cubic SrF2 (Fm-3m), -0.8% biaxial strain in the (001) plane / PET-OMat-S (machine-learned potential) / lowest zone-center optical phonon frequency (negative if imaginary) 205.3 cm^-1 / average κL at 300 K 7.160 W m⁻¹ K⁻¹ / κL perpendicular to c at 300 K 6.871 W m⁻¹ K⁻¹ / c-axis component of the lattice thermal conductivity tensor at 300 K 7.737 W m⁻¹ K⁻¹ / orientation-averaged phonon thermal conductivity at 300 K for isotopically pure material 7.168 W m⁻¹ K⁻¹; vs measured: SrF2 (Fm-3m): thermal conductivity 8 W/(m K) (undoped); unstrained SrF2 (Fm-3m): thermal conductivity 8 W/(m K) (single crystal)
cubic thallium hexafluorosilicate (Tl2SiF6) (#225) / DFT (PBEsol) (remark: without LO-TO splitting) / highest phonon wavenumber at q = 0 (without LO–TO splitting) 704 cm^-1; vs measured: highest zone-centre phonon 690 cm⁻¹ (powder, ATR infrared spectroscopy)
trigonal Hf2NbCN2 (#156) / PET-OMat-S (machine-learned potential) / lowest zone-center optical phonon frequency (negative if imaginary) 92.89 cm^-1
tetragonal KZn2As4 (#139) / DFT (r2SCAN) / calculated energy band gap 0.00 eV
rhombohedral perovskite BiAlO3 / hybrid DFT (HSE06) / electronic dielectric constant 5.10 / minimum optical phonon frequency at q = 0 70 cm^-1 / highest Γ-point phonon frequency including LO–TO splitting 755 cm^-1
CsTl2Bi (Fm-3m) / DFT (PBE) / total magnetic moment per atom 0.00 Bohr magnetons per atom
monoclinic sodium metavanadate (NaVO3) (#9) / hybrid DFT (HSE06) / calculated energy band gap 3.54 eV; vs measured: NaVO3 (C2/c): band gap 3.1 eV (powder, 295 K, diffuse reflectance)
WS2–MoS2 alloy (30% MoS2) doped with Nb to 10^16.2 cm⁻³, grown at 900 °C, anion share 1 and a hydrogen partial pressure of 10^−4 bar, with a post-growth anneal at 550 °C / VASP (PBEsol) (remark: hydrogen from H2 or its compound with the anion, whichever gives it the lower chemical potential; in holes, at the solubility limit) / log10 of the doping limit in cm⁻³ 20.75
hexagonal PtPb (10-10) surface (#194), d_slab = 11.4 Å / DFT (PBE) / DOS within ~0.2 eV of EF 0.522 states/eV per atom
cubic GdNi2 (#227) / DFT (r2SCAN) / total magnetic moment per atom 2.35 Bohr magnetons per atom; vs measured: saturation moment per atom 2.37 μB (cubic Laves, 4.2 K)
tetragonal KNi2Se2 (#139), compare: mixture / DFT-LDA / calculated LDA band gap 0.00 eV; vs measured: band gap 0 eV (metallic, no gap)
tetragonal RaCu2Si2 (#139) / DFT (r2SCAN) / crystallographic density Dx 6.33 g/cc / crystal binding energy relative to isolated atoms 3.87 eV per atom / density of states at the Fermi level 0.461 per eV per atom